Simulation summary

Calculations on orthorhombic ScMoSi (Pnma, orthorhombic) with DFT-r2SCAN yield a cell volume per atom of 16.9 Å^3/atom. With DFT-r2SCAN, we obtain for NiGaGe (F-43m) a cell volume per atom of 14.8 Å^3/atom. With DFT-PBEsol, we obtain for cubic OsGa (Pm-3m, cubic) a cell volume per atom of 13.7 Å^3/atom. With DFT-r2SCAN, we obtain for rhombohedral TiSnO3 (R3m, rhombohedral) a cell volume per atom of 12.6 Å^3/atom. With DFT-r2SCAN, we obtain for rhombohedral Mg2AlCr3S8 (R-3m, rhombohedral) a cell volume per atom of 18.8 Å^3/atom. With DFT-r2SCAN, we obtain for hexagonal La3Ni2RhSn3 (P-62m, hexagonal) a cell volume per atom of 22.5 Å^3/atom. With AM05, we obtain for trigonal ScAgSe2 (P-3m1, trigonal) (+0.75% biaxial strain in the (10-10) plane) a cell volume per atom of 21.4 Å^3/atom. With DFT-PBEsol, we obtain for rhombohedral Ga4NPSb2 (R3m, rhombohedral) a cell volume per atom of 21.9 Å^3/atom. Calculations on ZB GaAs with HSEsol yield a cell volume per atom of 22.3 Å^3/atom. Experimentally, GaAs (F-43m) has a volume of 22.59 Å³/atom (diffraction). Calculations on SrScZrN3 (P2/c) with DFT-r2SCAN yield a cell volume per atom of 13.4 Å^3/atom. With DFT-HSE06, we obtain for tetragonal PbHg4Te5 (I-4m2, tetragonal) a cell volume per atom of 37.7 Å^3/atom. Calculations on cubic Mg4Au8Al3Si (Pm-3m, cubic) with DFT-r2SCAN yield a cell volume per atom of 16.7 Å^3/atom. Calculations on orthorhombic K2PtS2 (Immm, orthorhombic) with LAK yield a cell volume per atom of 24.5 Å^3/atom. When it is measured, the volume is 23.82 Å³/atom (diffraction). Calculations on tetragonal CsF2 (I4/mmm, tetragonal) with DFT-r2SCAN yield a cell volume per atom of 21.2 Å^3/atom. Calculations on triclinic BaAg2SnTe3S (P1, triclinic) with r2SCAN+rVV10 yield a cell volume per atom of 31.3 Å^3/atom. Calculations on cubic Ge3Se4 (Fd-3m, cubic) with r2SCAN+rVV10 yield a cell volume per atom of 24.4 Å^3/atom. With DFT-r2SCAN, we obtain for YPd4Cu2Si (R-3m) (+1.5% biaxial strain in the (0001) plane) a cell volume per atom of 15.4 Å^3/atom. With SevenNet-l3i5 (machine-learned potential), we obtain for orthorhombic ordered Ti0.5Hf0.5B (Amm2, orthorhombic) a cell volume per atom of 11.8 Å^3/atom. Calculations on orthorhombic ordered Hf0.5Zr0.5Si2 (Amm2, orthorhombic) with DFT-r2SCAN yield a cell volume per atom of 16.5 Å^3/atom. With DFT-r2SCAN, we obtain for orthorhombic ordered Ba0.5Sr0.5Sc2InGa (Amm2, orthorhombic) a cell volume per atom of 28.2 Å^3/atom. Calculations on monoclinic W2ReSSe5 (Cm, monoclinic) (+3% biaxial strain in the (001) plane) with r2SCAN+D3(BJ) yield a cell volume per atom of 20.8 Å^3/atom. With DFT-r2SCAN, we obtain for monoclinic BiTa3O9 (P21/m, monoclinic) a cell volume per atom of 12.9 Å^3/atom. Calculations on Hf(SO4)2 (Pnma) with DFT-r2SCAN yield a cell volume per atom of 11.6 Å^3/atom. Calculations on triclinic Bi4(BO3)4(O2) (P-1, triclinic) with DFT-r2SCAN yield a cell volume per atom of 14.7 Å^3/atom.